DFT results

Ba4SrTe5 (space group #166), +3.6% uniaxial strain along [0001], other dimensions held by MS-PBEl => calculated smallest direct gap 2.480 eV
TaNO (space group C2/m), +1.2% biaxial strain in the (100) plane by DD-r2SCANH => calculated smallest direct gap 3.805 eV; vs observed: unstrained TaNO (C2/m): smallest direct gap = 2.59 eV (powder, optical)
AlN (space group #216), -0.75% uniaxial strain along [111] by SOGGA => calculated smallest direct gap 4.007 eV; vs observed: AlN (F-43m): smallest direct gap = 5.93 eV (film, spectroscopic ellipsometry)
BaCaZr2O6 (space group #123) by evGW0@r2SCAN => calculated smallest direct gap 5.300 eV
Xe (space group #194) by DFT-LDA => calculated smallest direct gap 5.823 eV; vs observed: Xe (solid, Fm-3m): band gap = 9.28 eV (exciton absorption spectrum)
γ-Si3N4 (space group Fd-3m) by hybrid DFT (HSE06) => calculated smallest direct gap 4.844 eV, hole mass (harmonic mean over directions) 0.718 m_e; vs observed: band gap = 5.05 eV (γ, spinel)
Al4S4TeSe (space group #44) by hybrid DFT (HSE06) => calculated smallest direct gap 3.675 eV
C2H7N3O2 (space group #2) by MS1 => calculated smallest direct gap 4.122 eV
Rb2PdS2 (space group Immm) by hybrid DFT (HSE06) => calculated smallest direct gap 2.812 eV
YOI (space group R-3m) by HSE06+D3 => calculated smallest direct gap 3.361 eV, shear modulus (Hill average) 15.73 GPa, Young's modulus (Hill average) 40.13 GPa, elastic constant C11 110.5 GPa, elastic constant C12 33.35 GPa, elastic constant C13 6.52 GPa
NiO2 (space group #186), -0.75% biaxial strain in the (0001) plane by vdW-DF-cx (remark: doubtful: it relaxed to a cell whose proportions differ from the given one's by over 8%) => calculated smallest direct gap 0.925 eV
C18H14O2Se2 (space group P-1) by SCAN+rVV10 => calculated smallest direct gap 1.118 eV
PbTaNbV2O11 (space group #160), +2% biaxial strain in the (0001) plane, other dimensions held by DFT (r2SCAN) => calculated smallest direct gap 2.836 eV
Ag4SiGeS6 (space group #1) by GW (G0W0@r2SCAN) => calculated smallest direct gap 2.004 eV
In2GaSbAs2 (space group #44) by evGW0@r2SCAN => calculated smallest direct gap 0.544 eV
Ba2HfO4 (space group #139), at 15 GPa by revPBE0 => calculated smallest direct gap 5.883 eV
Ca3PbF8 (space group #221), +0.8% biaxial strain in the (001) plane by DFT-LDA => calculated smallest direct gap 5.348 eV
CSe2 (space group #136), at 2 GPa by hybrid DFT (HSE06) => calculated smallest direct gap 2.438 eV
Ge (space group #96), -1.5% biaxial strain in the (001) plane by GFN1-xTB (tight binding) => calculated smallest direct gap 0.591 eV
KRhSe2 (space group R-3m), +1% uniaxial strain along [0001] by DFT (PBEsol) => calculated smallest direct gap 0.900 eV
MgZnO2 (space group #115), +1% uniaxial strain along [001] by hybrid DFT (HSE06) => calculated smallest direct gap 3.667 eV; vs observed: MgZnO2 (alloy, P63mc): band gap = 4.5 eV (film)
LiNb3O8 (space group P21/c) by DD-r2SCANH => calculated smallest direct gap 5.255 eV; vs observed: band gap = 3.76 eV (powder, diffuse reflectance)
LiHfIrSn (space group F-43m) by MS2 => calculated smallest direct gap 2.274 eV
Li3Tl2Br5 (space group C2/m) by HISS => calculated smallest direct gap 4.589 eV, hole mass (harmonic mean over directions) 0.640 m_e